First-principles data

CuScS2 in P3m1 by a calculation of effective masses (r2SCAN on HSE06's structure, without spin-orbit coupling) => avg. mh* 1.02 m_0, electron density-of-states effective mass 2.32 m_0, minimum directional electron effective mass 0.84 m_0, electron effective mass in the heaviest direction 1.05 m_0, splitting between the lowest and next conduction bands at the conduction band minimum 1.64 eV, DOS effective mass md* for holes 1.79 m_0
Cd2Al3InO8 in #166 by MACE-MPA-0 (machine-learned potential) => E_f -2.3 eV per atom
ZnSiAs2 in Pna21 by a calculation of effective masses (r2SCAN on HSE06's structure, without spin-orbit coupling) => absolute VBM offset between spin channels 0.00 eV, average effective mass of the heavier carrier (r2SCAN) 0.42 m_0
CoNi3Si8 in #65, -0.8% uniaxial strain parallel to [010] by GFN1-xTB (tight binding) => E_strain 0.132 meV/atom, σ (uniaxial, tension positive) -0.174 GPa
C in #166, (0001) biaxial strain, ε = -3% by LDA => cell volume per atom 8 Å³/atom; vs measured: unstrained C (Fd-3m): volume 5.67 Å³/atom (313 K, diffraction)
CaY2C in #194 by r²SCAN => cell volume per atom 28 Å³/atom
NaBa3S3Cl in #160 by r²SCAN => theoretical density 3.57 g/cm3, signed distance to the hull of all other phases (positive above) 71 meV/atom, E_coh 4.43 eV per atom
CaLuNi in Pmmn, (001) surface by RPBE => H adsorption energy (RPBE) -0.50 eV